Simulation summary

According to DFT (LDA), a film with its surfaces parallel to the (110) planes of AlPt (thickness of about 9 Å, with substitution of the outermost Al by In) has a density of states within about 0.2 eV of the Fermi level of 0.473 states/eV per atom.
According to DFT-PBEsol, Fe$_{5}$Co [Amm2, #38] (remark: doubtful) has a density of states within about 0.2 eV of the Fermi level of 1.166 states/eV per atom, a spin polarisation near the Fermi level of 3.11 % and a largest spin moment on one atom of 0.833 μB.
At the DFT-r2SCAN level, alpha-molybdenum monoboride (+2% uniaxial strain parallel to [001]) shows a density of states within about 0.2 eV of the Fermi level of 0.322 states/eV per atom, an energy relative to the unstrained cell of 5.944 meV/atom and a uniaxial stress, positive in tension of 9.138 GPa.
At the DFT-HSE06 level, GaNiPtLa [R3m, #160] shows a density of states within about 0.2 eV of the Fermi level of 0.486 states/eV per atom and a mean Fermi velocity of 5.539 10⁵ m/s.
According to HISS+SOC, CuGeTe [Pmn2$_{1}$, #31] (using the PdGeTe cell parameters) has a density of states within about 0.2 eV of the Fermi level of 0.371 states/eV per atom.
According to DFT-r2SCAN, a (110)-oriented surface of Cu$_{2}$CoSc$_{3}$ [P4/mmm, #123] (8.9 Å slab) has a density of states within about 0.2 eV of the Fermi level of 0.730 states/eV per atom, a spin polarisation near the Fermi level of 2.66 % and a largest spin moment on one atom of 1.382 μB.
According to DFT (LDA), GaTi$_{2}$C MAX phase [P6$_{3}$/mmc, #194] ((11$\bar{2}$0) in-plane biaxial strain of +3%) has a density of states within about 0.2 eV of the Fermi level of 0.365 states/eV per atom.
According to rev-vdW-DF2, CuIr [I4$_{1}$/amd, #141] has a density of states within about 0.2 eV of the Fermi level of 0.977 states/eV per atom and a mean Fermi velocity of 2.883 10⁵ m/s.
At the r²SCAN+D3(BJ) level, TiNbSe4 [P-3m1] shows a density of states within about 0.2 eV of the Fermi level of 0.473 states/eV per atom.
At the DFT-HSE06 level, Al$_{3}$Au$_{4}$La [P4/mmm, #123] (using the LaAu$_{4}$Ga$_{3}$ cell parameters) (remark: doubtful) shows a density of states within about 0.2 eV of the Fermi level of 0.453 states/eV per atom.
According to r²SCAN+D3(BJ), TaSe2 [R-3m] (+1% biaxial strain in the (0001) plane) has a density of states within about 0.2 eV of the Fermi level of 0.566 states/eV per atom, a mean Fermi velocity of 4.809 10⁵ m/s, an energy relative to the unstrained cell of 2.299 meV/atom and a mean in-plane stress, positive in tension of 1.544 GPa.
According to rev-vdW-DF2, Ti5Pt [Cmmm] has a density of states within about 0.2 eV of the Fermi level of 1.285 states/eV per atom.
At the DFT-HSE06 level, In$_{4}$NP$_{2}$Sb [Pm, #6] shows a density of states within about 0.2 eV of the Fermi level of 0.095 states/eV per atom.
According to DFT-PBEsol, Y$_{3}$ScGeBiSe$_{2}$ [Pm, #6] has a density of states within about 0.2 eV of the Fermi level of 0.284 states/eV per atom.
At the DFT (LDA) level, Sn$_{3}$AuBa [I4mm, #107] ((001) in-plane biaxial strain of -3%) shows a density of states within about 0.2 eV of the Fermi level of 0.267 states/eV per atom.
At the DFT-PBEsol level, Pt$_{6}$HfY [P4/mmm, #123] shows a density of states within about 0.2 eV of the Fermi level of 0.468 states/eV per atom, a shear modulus (Hill average) of 101.1 GPa, a Young's modulus (Hill average) of 263.5 GPa, an elastic constant C11 of 324.2 GPa, an elastic constant C12 of 169.7 GPa and an elastic constant C13 of 175.8 GPa.
At the r²SCAN+D3(BJ) level, CaMgCu2As2 [P-3m1] (on the lattice of CaMgCu2P2) shows a density of states within about 0.2 eV of the Fermi level of 0.062 states/eV per atom.
According to DFT-HSE06, the (11-20) surface of Co3Ni [R-3m] (4.9 Å film) has a density of states within about 0.2 eV of the Fermi level of 0.252 states/eV per atom, a spin polarisation near the Fermi level of 19.91 % and a largest spin moment on one atom of 2.186 μB.
According to MS-B86bl, Pt$_{2}$HfSe$_{5}$Te [P3m1, #156] ((0001) in-plane biaxial strain of +0.75%) has a density of states within about 0.2 eV of the Fermi level of 0.125 states/eV per atom.
At the optB86b-vdW level, a sheet of AgBrCl [Cm] (3 layers) shows a density of states within about 0.2 eV of the Fermi level of 0.783 states/eV per atom.
Experiment gives unstrained Ni0.5Pt0.5 (alloy, Fm-3m) an ordered moment of 0.28 μB (for Ni, magnetic diffuse neutron scattering). According to DFT (LDA), L10 PtNi ((100) in-plane biaxial strain of +2.4%) has a density of states within about 0.2 eV of the Fermi level of 1.820 states/eV per atom, a mean Fermi velocity of 2.863 10⁵ m/s, a spin polarisation near the Fermi level of -23.28 %, a largest spin moment on one atom of 0.454 μB, an energy relative to the unstrained cell of 18.33 meV/atom and a mean in-plane stress, positive in tension of 9.112 GPa.
According to DFT-HSE06, ScZr2Au3Al3 [Amm2] (+1% biaxial strain in the (001) plane) has a density of states within about 0.2 eV of the Fermi level of 0.323 states/eV per atom, an energy relative to the unstrained cell of 2.550 meV/atom and a mean in-plane stress, positive in tension of 2.175 GPa.
According to vdW-DF3-opt1, InMo$_{3}$ [P4/mmm, #123] has a density of states within about 0.2 eV of the Fermi level of 0.664 states/eV per atom and a mean Fermi velocity of 3.294 10⁵ m/s.
According to DFT-PBEsol, Pd$_{6}$Se [R$\bar{3}$m, #166] (+1% uniaxial strain parallel to [1$\bar{1}$00]) (remark: doubtful: the average over energy may be far from the value at the Fermi level itself, and can even change the other way) has a density of states within about 0.2 eV of the Fermi level of 0.790 states/eV per atom.